Computed values

With r²SCAN, we obtain for V12MoSi3 [Pmmm] a ΔE_f of -0.38 eV atom⁻¹.
Calculations on orthorhombic BeCd₂O₃ [Imm2] with optB86b-vdW yield a ΔE_f of -1.62 eV atom⁻¹.
With PET-OMAD-S (machine-learned potential), we obtain for tetragonal Sc₂TiNbGe₂ [P4̄m2] a ΔE_f of -0.75 eV atom⁻¹.
With r2SCAN+rVV10, we obtain for triclinic TlAg₂OsCl₈ [P1̄] a ΔE_f of -0.76 eV atom⁻¹.
Calculations on rhombohedral La₄Ag₂GaAl [R3̄m] with r²SCAN yield a ΔE_f of -0.39 eV atom⁻¹.
Calculations on orthorhombic MnSi [Cmcm] with r²SCAN yield a ΔE_f of -0.20 eV atom⁻¹. Experiment gives MnSi (P213) a formation enthalpy of -58.62 kJ/mol.
With GAM, we obtain for Ba4BiTe2Br [I4/mmm] a ΔE_f of -1.37 eV atom⁻¹.
With r2SCAN+rVV10, we obtain for HfZr3Ge2N2 [P3m1] (remark: doubtful: it includes the strain energy of another functional's geometry) a ΔE_f of -1.34 eV atom⁻¹.
Calculations on orthorhombic LaGaO₃ [Pnma] with LAK yield a ΔE_f of -2.96 eV atom⁻¹.
With PET-OMat-S (machine-learned potential), we obtain for tetragonal Sc₃VRu₄ [P4/mmm] a ΔE_f of -0.47 eV atom⁻¹.
With r2SCAN+rVV10, we obtain for A15 Zr₃Au [Pm3̄n] a ΔE_f of -0.38 eV atom⁻¹.
Calculations on L21 Ni₂TiIn with vdW-DF2 yield a ΔE_f of -0.25 eV atom⁻¹. Measurements on it find a formation enthalpy of -114 kJ/mol (298 K, direct reaction calorimetry).
Calculations on triclinic Ag₁₃Ga₂ [P1̄] with r²SCAN yield a ΔE_f of 0.00 eV atom⁻¹.
With r2SCAN+rVV10, we obtain for monoclinic Na₃GdBr₆ [P2₁/c] a ΔE_f of -1.91 eV atom⁻¹.
With r2SCAN+rVV10, we obtain for rhombohedral PmHBr₂ [R3m] a ΔE_f of -1.77 eV atom⁻¹.
With MACE-MPA-0 (machine-learned potential), we obtain for cubic RuPtAgAl [F4̄3m] a ΔE_f of -0.04 eV atom⁻¹.